DFT results

crystal & space group & case & theory & computed electronic band gap [eV] & observed \\
\hline
ordered In$_{0.5}$Ga$_{0.5}$AlO$_{3}$ & R$\bar{3}$ & - & HSE06 & 4.99 & - \\
BiLiRuZr & F$\bar{4}$3m & - & HSE06 & 1.10 & - \\
Fe2Pt9In & P4/mmm & - & r2SCAN & 0.00 & - \\
Cu$_{3}$LiS$_{4}$Ti & P$\bar{4}$3m & - & LAK & 1.76 & band gap 2.23 eV (powder, diffuse reflectance) \\
LiAlSi & F-43m & - & HSE06 & 0.48 & - \\
Cu$_{2}$HgS$_{2}$SnTe$_{2}$ & C2 & - & HSE06 & 0.56 & - \\
Ge$_{2}$Ni$_{6}$Si & P$\bar{6}$2m & - & HSE06 & 0.00 & - \\
Li2ZnSe2 & Pmm2 & - & HSE06 & 2.81 & - \\
Rb2HfO3 & Cmcm & - & HSE06 & 5.05 & - \\
F$_{20}$In$_{3}$NO$_{2}$RbSc$_{3}$ & P$\bar{1}$ & - & r2SCAN & 4.02 & - \\
Cu$_{2}$Hf & I4/mmm & - & r2SCAN & 0.00 & - \\
C$_{11}$H$_{12}$AgBrN$_{2}$ & P$\bar{1}$ & - & HSE06 & 3.87 & - \\
MnFeZnAl3 & I4/mmm & on the lattice of MnFeAgAl3 & PBEsol+SOC & 0.00 & - \\
GeO$_{4}$Ti & P$\bar{4}$2$_{1}$m & - & r2SCAN & 1.97 & - \\
ordered Ba$_{0.5}$Sr$_{0.5}$CdSb$_{2}$ & P4mm & m/n superlattice, m = 1, n = 1 & SG4 & 0.00 & - \\
F$_{2}$OSeY$_{2}$ & R$\bar{3}$m & - & RS-DDH+SOC & 4.06 & - \\